Computed values

Calculations on CuNiF₆ [R-3] (at T = 300 K) with r2SCAN+U yield a lattice thermal conductivity (a) of 10 W/(m K), a lattice thermal conductivity (b) of 10 W/(m K) and a lattice thermal conductivity (c) of 15 W/(m K).
Calculations on Ba₂Ag₂SbP [P-6m2] with r2SCAN+rVV10 yield an electrons per atom (filled shells, Sb 5p) of 4.6, a band centre from the valence band top (filled shells, Sb 5p) of -2.43 eV, an electrons per atom (filled shells, P 3p) of 4.6 and a band centre from the valence band top (filled shells, P 3p) of -2.57 eV.
With r2SCAN+rVV10, we obtain for La₂SnO [P4/nmm] a density of 6.51 g/cm³, an energy above competing phases of -10 meV/atom, a cohesive energy of 5.81 eV/atom and a states at Fermi level of 0.27 per eV per atom.
With r2SCAN, we obtain for SrCaSi [F-43m] an energy of formation of -0.48 eV/atom.
With HSE06+SOC, we obtain for conduction electrons in LaNbO₃(TeO₃) [P-1] (remark: The electrons are so heavy that they may hop rather than move in bands, which the calculation assumes) a Seebeck coefficient at 900 K (doping 1e+18 per cm³) of -792 μV/K, a Seebeck coefficient at 900 K (doping 1e+19 per cm³) of -593 μV/K, a Seebeck coefficient at 900 K (doping 1e+20 per cm³) of -395 μV/K and a Seebeck coefficient at 900 K (doping 1e+21 per cm³) of -197 μV/K.
Calculations on Ti3ZnN [Cmcm] with r2SCAN yield a unscreened plasma energy of free electrons of 3.26 eV, a least unscreened plasma energy over polarisations of 1.73 eV, a lowest plasmon of 15.46 eV, a plasmonic quality −ε1/ε2 at 633 nm of 0.01, a sunlight absorbed by an opaque piece of 46 % and a daylight through a 10 nm film of 26 %.
Calculations on Cd₂Sn₂Sb₃As [C2] with r2SCAN+rVV10 (remark: without LO-TO splitting) yield a top optical phonon of 212 cm-1.
Calculations on Ta₂SiTe₄ [P2₁/c] with r2SCAN+rVV10 yield an electron mass (at 4° from a) of 0.28 m_e, an electron mass (along b) of 0.32 m_e and an electron mass (at 4° from the normal to the ab plane) of 2.0 m_e.
Calculations on PdPt₃B₂ [Pm] with r2SCAN yield an interband ε2 (0.5 eV) of 16, an interband ε2 (0.75 eV) of 16, an interband ε2 (1 eV) of 12, an interband ε2 (1.25 eV) of 10, an interband ε2 (1.5 eV) of 12 and an interband ε2 (2 eV) of 18.
Calculations on NaSiTe₂ [P-42₁c] with PBEsol yield a volume of 32.6 Å³/atom.
With r2SCAN+U, we obtain for CaCr₂O₄ [Pmmn] a percent change of axes for 1 percent of volume (a) of 0.32, a percent change of axes for 1 percent of volume (b) of 0.38 and a percent change of axes for 1 percent of volume (c) of 0.30.
Calculations on ZnV₃O₈ [Iba2] (at T = 300 K) with r2SCAN+U yield a lattice thermal conductivity of 2.0 W/(m K), an isotopically pure lattice thermal conductivity of 2.1 W/(m K), a lattice thermal conductivity in 100 nm grains of 1.7 W/(m K), a lattice thermal diffusivity of 0.84 mm²/s, an isochoric heat capacity of 2.45 MJ/(m³ K) and a heat capacity weighted anharmonic linewidth percent of frequency of 2.7.
With r2SCAN, we obtain for Li₂Ti₂NiPdGa₂ [P-4m2] a mean Bader basin volume (Li) of 3.0 Å³, a mean Bader basin volume (Ti) of 11.4 Å³, a mean Bader basin volume (Ni) of 18.2 Å³, a mean Bader basin volume (Pd) of 23.2 Å³ and a mean Bader basin volume (Ga) of 18.3 Å³.
Calculations on InGaF₆ [R-3] with DD-r2SCANH with spin-orbit coupling yield an excess of the least direct gap over the band gap by DD-r2SCANH of 0.07 eV.
Calculations on HfSe₃ [P2₁/m] (at T = 600 K) with r2SCAN+rVV10 yield a lattice thermal conductivity of 2.1 W/(m K), an isotopically pure lattice thermal conductivity of 2.1 W/(m K), a lattice thermal conductivity in 100 nm grains of 1.6 W/(m K), a lattice thermal diffusivity of 1.2 mm²/s, an isochoric heat capacity of 1.73 MJ/(m³ K) and a heat capacity weighted anharmonic linewidth percent of frequency of 5.0.
Calculations on C₂H₆N₂S [P-1] with r2SCAN+rVV10 yield an energy above hull of 81 meV/atom, a cohesive energy of 4.04 eV/atom and a density of 1.42 g/cm³.
Calculations on MgZr3O [Cmcm] with r2SCAN yield a shear modulus of 68 GPa and a Young's modulus of 168 GPa.
With r2SCAN, we obtain for NbMnAs₂ [Pnma] a net moment of 0.00 μB/atom.
Calculations on YSc2Zr [Amm2] with r2SCAN yield a permittivity at 633 nm (ε1) of -0.68 and a permittivity at 633 nm (ε2) of 26.
With r2SCAN, we obtain for HfZr5C6 [C2/m] an elastic constant (C11) of 463 GPa, an elastic constant (C12) of 115 GPa, an elastic constant (C13) of 120 GPa, an elastic constant (C22) of 464 GPa, an elastic constant (C23) of 121 GPa and an elastic constant (C33) of 458 GPa.
Calculations on Cs₂Au₂SeS [Amm2] with r2SCAN+rVV10 yield a mean Bader charge (Cs) of 0.80 e, a mean Bader charge (Au) of -0.11 e, a mean Bader charge (Se) of -0.64 e and a mean Bader charge (S) of -0.74 e.
Calculations on RhPtCuIn [F-43m] with r2SCAN yield a bulk modulus of 189 GPa.
Calculations on LaMn₃Cr₄O₁₂ [Im-3] with r2SCAN+U yield an electron density of states mass of 23 m_e, an effective density of conduction states at 300 K of 2.7e+21 per cm³, a distance to the next conduction band of its spin of 0.00 eV, a hole mass of 3.8 m_e, a hole density of states mass of 7.8 m_e and an effective density of valence states at 300 K of 5.5e+20 per cm³.
Calculations on NaLaEuH6 [P3] with r2SCAN yield a net moment of 0.78 μB/atom.
With vdW-DF, we obtain for AgSn₂ [Fm-3m] (+1.6% equibiaxial strain in (111), other strain components zero) a lowest optical phonon at the zone centre (negative if imaginary) of 64.87 cm⁻¹.
With r2SCAN+U, we obtain for BaNiRu₂O₈ [C2/m] a bulk modulus of 41 GPa.
Calculations on Zr₂Co₂NiIr [C2/m] with HISS yield a lowest optical phonon at the zone centre (negative if imaginary) of 76.65 cm⁻¹.
Calculations on the Nb₄CoAs (101) surface [P4/mcc] (3.9 Å thick film) with HSE06 yield a calculated band gap of 0.00 eV.
With r2SCAN+rVV10, we obtain for AgCd3Br8 [C2/m] a field gradient Vzz (Ag) of 9.52 ×10²¹ V/m² and a field gradient's asymmetry (Ag) of 0.04.
Calculations on a Te-on-S substitution in hexagonal beta-CuCNS (on 1 of 8 sublattice sites) with GW (G0W0 from r2SCAN) yield a calculated widest gap near the Fermi level of 3.064 eV and a calculated gap between filled and empty levels of 3.064 eV. In experiments on undoped CuCNS (P63mc), the band gap is 3.6 eV.
With r2SCAN, we obtain for Ni₅Zn [P-62m] a nearest neighbours (Ni–Ni) of 2.45 Å and a nearest neighbours (Ni–Zn) of 2.48 Å.
With r2SCAN, we obtain for Am2CrGa6 [Fm-3m] an electrons per atom (filled shells, Am 6d) of 2.3, a band centre from the Fermi level (filled shells, Am 6d) of -2.93 eV, an electrons per atom (filled shells, Am 5f) of 6.6, a band centre from the Fermi level (filled shells, Am 5f) of -0.69 eV, an electrons per atom (filled shells, Cr 3d) of 4.9 and a band centre from the Fermi level (filled shells, Cr 3d) of -1.95 eV.